1. KMnHS (Cc): r2SCAN+rVV10 ρ 2.62 g cm⁻³, energy above the lowest-energy combination of other phases 81 meV per atom, E$_{coh}$ per atom 3.24 eV per atom
2. hcp titanium, -3.6% biaxial strain in (0001), no Poisson relaxation: GGA-PBEsol wavenumber of the lowest-lying optical phonon at the Brillouin zone centre (negative if imaginary) 115.3 cm-1, phonon-induced electrical resistivity parallel to the basal plane at room temperature 45.42 uOhm cm, phonon contribution to the c-axis resistivity at room temperature 37.59 uOhm cm, electronic mean free path at room temperature 2.979 nm [lab value: unstrained Ti (P63/mmc): resistivity = 45.35 μΩ cm (single crystal, in the basal plane, 273 K); unstrained Ti (hexagonal, P63/mmc): resistivity = 48 μΩ cm (single crystal, along c, 298 K)]